GGA-PBEsol gives SnSc2Se2Te2 in Imm2 an average volume per atom of 27.2 A^3/atom.
r²SCAN predicts that Al4Ga2O9 in C2/m, No. 12 has an average volume per atom of 9.7 A^3/atom.
GGA-PBEsol gives Zn3PbSe3Te in P3m1, No. 156 an average volume per atom of 26.5 A^3/atom.
r2SCAN+rVV10 predicts that MnMg2N2 in Ibam, No. 72 has an average volume per atom of 12.2 A^3/atom.
r²SCAN gives ZnRu5Hf4 in P4/mmm, No. 123 an average volume per atom of 16.2 A^3/atom.
DFT-LDA gives AlNiPdHf in F-43m, No. 216 an average volume per atom of 14.5 A^3/atom.
PET-OMAD-S (machine-learned potential) predicts that MgZn3S4 in Cm has an average volume per atom of 20.0 A^3/atom.
r2SCAN+rVV10 gives NaK2Sb in P63/mmc, No. 194 an average volume per atom of 36.8 A^3/atom.
PET-OMat-S (machine-learned potential) predicts that PdTiGe in P-62m, No. 189 (+0.5% [11-20] uniaxial strain) has an average volume per atom of 15.9 A^3/atom. As measured, unstrained PdTiGe (P-62m) has a volume of 15.52 Å³/atom (293 K, diffraction).
r²SCAN predicts that Be2Zr5ScB10 in C2/m, No. 12 has an average volume per atom of 10.7 A^3/atom.
r²SCAN gives MnNi2Pd8 in C2/m an average volume per atom of 14.3 A^3/atom.
vdW-DF2 predicts that InGa2NAs2 in P3m1, No. 156 has an average volume per atom of 23.4 A^3/atom.
r²SCAN gives Ga6Ru5Co in Immm, No. 71 an average volume per atom of 13.3 A^3/atom.
r2SCAN+rVV10 predicts that Sc3LiRb2S6 in R3m, No. 160 has an average volume per atom of 22.5 A^3/atom.
r2SCAN+rVV10 gives Zn2SnSiSbP3 in P1 an average volume per atom of 22.4 A^3/atom.
r2SCAN+rVV10 predicts that SnPdS4 in R-3m, No. 166 has an average volume per atom of 21.0 A^3/atom.